DFT results

Q: What does SevenNet-l3i5 (machine-learned potential) give for Zr8C4S (space group P-4m2) (remark: without LO-TO splitting)?
A: The highest-frequency Γ mode without LO–TO splitting is 613 cm-1.

Task: estimate the rVV10 result for NbMnTe4 (space group P2/m) (remark: without LO-TO splitting).
Answer: highest-frequency Γ mode without LO–TO splitting 213 cm-1

Task: estimate the DFT-r2SCAN result for ordered Ge0.125Si0.875C (space group P-4m2, #115) (remark: without LO-TO splitting).
Answer: highest-frequency Γ mode without LO–TO splitting 957 cm-1

Task: estimate the DFT-PBEsol result for CaF2 (space group Fm-3m) (remark: without LO-TO splitting).
Answer: highest-frequency Γ mode without LO–TO splitting 319 cm-1
As measured, it has a highest zone-centre phonon of 320 cm⁻¹ (fluorite, Raman spectroscopy).

Task: estimate the PET-OMat-S (machine-learned potential) result for ZrGeSiN4 (space group Imma, #74) (remark: without LO-TO splitting).
Answer: highest-frequency Γ mode without LO–TO splitting 851 cm-1

Q: What does MACE-MPA-0 (machine-learned potential) give for NbCoO3 (space group R-3, #148) (remark: without LO-TO splitting)?
A: The highest-frequency Γ mode without LO–TO splitting is 540 cm-1.

Task: estimate the DFT-r2SCAN result for In2MgSe4 (space group I-42m, #121) (+1.6% biaxial strain in the (110) plane, other dimensions held) (remark: without LO-TO splitting).
Answer: highest-frequency Γ mode without LO–TO splitting 272 cm-1

Q: What does HSEsol give for scheelite WCaO4 (remark: without LO-TO splitting)?
A: The highest-frequency Γ mode without LO–TO splitting is 957 cm-1.
Measurements on it find a highest zone-centre phonon of 911 cm⁻¹ (room-temperature Raman scattering).

Task: estimate the rVV10 result for Kr (space group P63/mmc, #194) (remark: without LO-TO splitting).
Answer: highest-frequency Γ mode without LO–TO splitting 65 cm-1

Q: What does DFT-r2SCAN give for AgBS2O8 (space group P4/ncc) (remark: without LO-TO splitting)?
A: The highest-frequency Γ mode without LO–TO splitting is 1392 cm-1.

Q: What does rVV10 give for ordered PtS0.75Se1.25 (space group P3m1, #156) (remark: without LO-TO splitting)?
A: The highest-frequency Γ mode without LO–TO splitting is 291 cm-1.

Task: estimate the PET-OMat-S (machine-learned potential) result for ordered LaAs0.8Sb0.2 (space group I4/mmm, #139) (remark: without LO-TO splitting).
Answer: highest-frequency Γ mode without LO–TO splitting 165 cm-1

Q: What does DFT-r2SCAN give for SnGe (space group P3m1) (+0.75% biaxial strain in the (11-20) plane) (remark: without LO-TO splitting)?
A: The highest-frequency Γ mode without LO–TO splitting is 250 cm-1.

Q: What does HISS give for InIr2Sc3 (space group P4/mmm, #123) (remark: without LO-TO splitting)?
A: The highest-frequency Γ mode without LO–TO splitting is 355 cm-1.

Q: What does PET-OMAD-S (machine-learned potential) give for ordered Sn1.5Si1.5Pb2 (space group Imm2, #44) (remark: without LO-TO splitting)?
A: The highest-frequency Γ mode without LO–TO splitting is 306 cm-1.

Task: estimate the r2SCAN+rVV10 result for Pd3P2Se6S2 (space group P-3m1, #164) (remark: without LO-TO splitting).
Answer: highest-frequency Γ mode without LO–TO splitting 699 cm-1

Task: estimate the DFT-PBEsol result for CsInS2 (space group C2/c) (remark: without LO-TO splitting).
Answer: highest-frequency Γ mode without LO–TO splitting 337 cm-1

Q: What does DFT-r2SCAN give for NbLi2O3 (space group Immm, #71) (remark: has imaginary modes; without LO-TO splitting)?
A: The highest-frequency Γ mode without LO–TO splitting is 603 cm-1.

Q: What does DFT-PBEsol give for RhNb4 (space group R-3m, #166) (remark: without LO-TO splitting)?
A: The highest-frequency Γ mode without LO–TO splitting is 233 cm-1.

Task: estimate the vdW-DF-cx result for SrSnS3 (space group C2/m) (remark: without LO-TO splitting).
Answer: highest-frequency Γ mode without LO–TO splitting 344 cm-1

Task: estimate the MACE-MPA-0 (machine-learned potential) result for Ba4SbO6 (space group R-3c) (remark: without LO-TO splitting).
Answer: highest-frequency Γ mode without LO–TO splitting 374 cm-1

Q: What does PET-OMAD-S (machine-learned potential) give for Zn2PdY3 (space group P-3m1, #164) (remark: without LO-TO splitting)?
A: The highest-frequency Γ mode without LO–TO splitting is 168 cm-1.

Task: estimate the DFT-PBEsol result for UAg2F6 (space group P-62m, #189) (remark: without LO-TO splitting).
Answer: highest-frequency Γ mode without LO–TO splitting 451 cm-1

Task: estimate the DFT-PBEsol result for ScBiO3 (space group Cc) (+3% biaxial strain in the (001) plane) (remark: without LO-TO splitting).
Answer: highest-frequency Γ mode without LO–TO splitting 633 cm-1

Q: What does r2SCAN+rVV10 give for Ca2SrSb2 (space group P-3m1, #164) (remark: without LO-TO splitting)?
A: The highest-frequency Γ mode without LO–TO splitting is 196 cm-1.

Task: estimate the r2SCAN+rVV10 result for Al2SeS2 (space group I41md) (remark: without LO-TO splitting).
Answer: highest-frequency Γ mode without LO–TO splitting 509 cm-1

Q: What does rVV10 give for C6H8N2O2 (space group P21/c) (at 8 GPa) (remark: without LO-TO splitting)?
A: The highest-frequency Γ mode without LO–TO splitting is 3155 cm-1.

Task: estimate the r2SCAN+rVV10 result for AlYSe3 (space group Cmc21, #36) (remark: without LO-TO splitting).
Answer: highest-frequency Γ mode without LO–TO splitting 401 cm-1

Task: estimate the r2SCAN+rVV10 result for SrMgBiF (space group P4/nmm) (remark: without LO-TO splitting).
Answer: highest-frequency Γ mode without LO–TO splitting 286 cm-1

Q: What does DFT-r2SCAN give for famatinite Cu3SbS4 (space group I-42m, #121) (+1.6% biaxial strain in the (100) plane) (remark: without LO-TO splitting)?
A: The highest-frequency Γ mode without LO–TO splitting is 310 cm-1.
Measurements on Cu3SbS4 (I-42m) find a highest zone-centre phonon of 344 cm⁻¹ (film, Raman).

Task: estimate the DFT-PBEsol result for YCuSSe (space group Cmm2) (remark: without LO-TO splitting).
Answer: highest-frequency Γ mode without LO–TO splitting 335 cm-1

Q: What does DFT-PBEsol give for Ga4Ag2YCa (space group Amm2, #38) (remark: without LO-TO splitting)?
A: The highest-frequency Γ mode without LO–TO splitting is 215 cm-1.